First-principles data

* CaMnO₂ (calcium manganese oxide) (R-3m, #166), double counting: following, kelvin: 600: PBEsol+DMFT at 600 K with no U on the anions magnetic-ion contribution to the states at the poorer edge of the DMFT gap (0 if there is no gap or a wide band sets it) 0.0 %
* CoBr2·2H2O (C2/m): r2SCAN+rVV10 D_calc 3.53 g cm⁻³, formation energy with respect to competing phases 3 meV atom⁻¹, E_coh 3.49 eV per atom; vs expt.: density 3.388 g/cm³ (single crystal, 298 K, X-ray density, X-ray Weissenberg)
* scandium iodate (Sc(IO₃)₃) (R-3, #148): r2SCAN, of the electrons alone, at long wavelengths double refraction 0.140, refractive index 1.995; vs expt.: Sc(IO3)3 (P63): size of the birefringence 0.219 (at 546 nm)
* Li-Mg-Bi compound LiMgBi (P6₃mc, #186): HSE06 computed band gap E_g 0.67 eV; vs expt.: LiMgBi (antifluorite type, F-43m): band gap 0.4 eV
* Al4As3Sb (Cm): PBE directionally averaged hole effective mass (harmonic mean) 0.214 m₀
* Pt (Fm-3m), -1.6% uniaxial strain along [110]: PBEsol D_calc 21.63 g cm⁻³, mean nearest-neighbour (NN) spacing 2.726 angstrom, shortest Pt–neighbor distance in the first coordination shell 2.726 angstrom, distance from platinum to the furthest atom in its first coordination sphere 2.783 angstrom, average strain perpendicular to the loading direction 0.613 %; vs expt.: unstrained Pt (Fm-3m): density 21.4 g/cm³ (at STP)
* TbAlGeTe (P3m1): r²SCAN average volume per atom 26.6 Å³ per atom
* CsCu4Au6 (P4/mmm): PBE net spin moment 0.00 μB per atom
* KLiTe (potassium lithium telluride) (P4/nmm, #129): HSE06 computed band gap E_g 3.28 eV
* K₂P₄O₁₁ (C2, #5): HSE06 computed smallest valence-to-conduction band separation at the same k-point 7.05 eV
* PbAgOBr (P4/nmm, #129): DD-r2SCANH with spin-orbit coupling computed band gap E_g 2.17 eV
* rutile tin dioxide, (001)-plane biaxial strain: +3%: HSE06@PBE computed lowest direct band-gap energy E_dir 2.463 eV; vs expt.: unstrained SnO2 (rutile, P42/mnm): band gap 3.6 eV (direct, low temperature)
* HfSCl (Pmmn, #59): r2SCAN+rVV10 formation energy with respect to competing phases 30 meV atom⁻¹, N(E_F) 0.33 per eV per atom
* Hf₂TaNbC₄ (hafnium tantalum niobium carbide) (P4/mmm, #123): PBEsol average volume per atom 11.5 Å³ per atom
* Zr₃TeSe₃ (P6₃/m, #176): r²SCAN D_calc 5.56 g cm⁻³, E_coh 5.21 eV per atom, N(E_F) 0.345 per eV per atom
* mercury sulfide (HgS) (P6₃mc, #186), As-on-S substitution (site 1 of 2), +0.75% (0001) epitaxial strain, dopant fraction 1/16: PBEsol energy of substitution 1.24 eV
* cubic perovskite potassium magnesium fluoride (Pm-3m, #221), same cell size and shape as RbMgF₃: HSE06@PBE computed band gap E_g 9.10 eV
* TlTaBr₆ (thallium tantalum bromide) (F-43m, #216): HSE06 computed smallest valence-to-conduction band separation at the same k-point 2.62 eV, computed E_gap with SO coupling 2.44 eV
* RhCd2H (P4/mmm): r²SCAN D_calc 7.91 g cm⁻³, E_coh 2.50 eV per atom, N(E_F) 0.28 per eV per atom
* Ti3FeOs4 (Im-3m): r²SCAN D_calc 14.00 g cm⁻³, formation energy with respect to competing phases 66 meV atom⁻¹, E_coh 6.94 eV per atom, N(E_F) 0.48 per eV per atom
* monoclinic lithium metavanadate (C2/c, #15): r²SCAN average volume per atom 11.6 Å³ per atom
* MoNbCSi (P3m1, #156): AM05 product of resistivity and electron mean free path in the ab plane 12.35 10⁻¹⁶ Ω m², ρ_0 × λ (∥ c) 11.17 10⁻¹⁶ Ω m²
* Pd₂Bi₂Sb (palladium bismuth antimonide) (R3m, #160): PBEsol with the coupling to phonons Sommerfeld constant γ 7.95 mJ/(mol K²)
* barium orthotitanate (Ba₂TiO₄) (Cmcm, #63): r²SCAN D_calc 5.96 g cm⁻³, formation energy with respect to competing phases 15 meV atom⁻¹, E_coh 6.15 eV per atom; vs expt.: Ba2TiO4 (P21/c): density 5.3 g/cm³ (pycnometric)
* ZnHgPo₂ (P3₂21, #154), non-spin-polarized: r2SCAN+rVV10 shear modulus 16.9 GPa, tensile modulus 43.4 GPa
* GaCaTeBr₃ (P3m1, #156): r2SCAN+D3 E_form -1.48 eV per atom
* scandium(III) telluride (Sc₂Te₃) (R-3m, #166), 2D sheet, 3-layer slab: HSE06 computed band gap E_g 0.93 eV
* Ca₂ZnN₂ (calcium zinc nitride) (I4/mmm, #139): r2SCAN+rVV10 E_form -0.91 eV per atom; vs expt.: formation enthalpy -0.785 eV/atom (298 K, calorimetry)
* K₂Li₂TiSe₄ (potassium lithium titanium selenide) (Ibam, #72): r²SCAN frequency of the highest optical mode at q = 0 neglecting LO–TO splitting 407 cm^-1, position of the strongest Raman peak 222 cm^-1, Raman efficiency of the most intense line above 50 cm⁻¹ 599.6 10⁻⁹ per cm and steradian, total Raman scattering efficiency above 50 cm⁻¹ (excluding LO modes) 1523.6 10⁻⁹ per cm and steradian, integrated intensity of the strongest Raman peak relative to the total above 50 cm⁻¹ (LO modes excluded) 39 %
* WTe (tungsten telluride) (P6₃/m, #176): r2SCAN+rVV10 net spin moment 0.00 μB per atom
* aluminum vanadate (AlVO₄) (C222₁, #20): r²SCAN E_form -2.82 eV per atom
* zinc-blende aluminum arsenide, -3% [110] uniaxial strain: PBEsol polycrystalline shear modulus in the Voigt-Reuss-Hill approximation 39.47 GPa, isotropic Young's modulus in the Voigt–Reuss–Hill (VRH) scheme 101.1 GPa, strain energy per atom 7.197 meV atom⁻¹, axial stress under uniaxial loading (tensile positive) -3.377 GPa, VRH Poisson's ratio 0.281; vs expt.: unstrained AlAs (F-43m): shear modulus 42.4 GPa, Young's modulus 116 GPa; unstrained AlAs (zincblende, F-43m): Poisson's ratio 0.3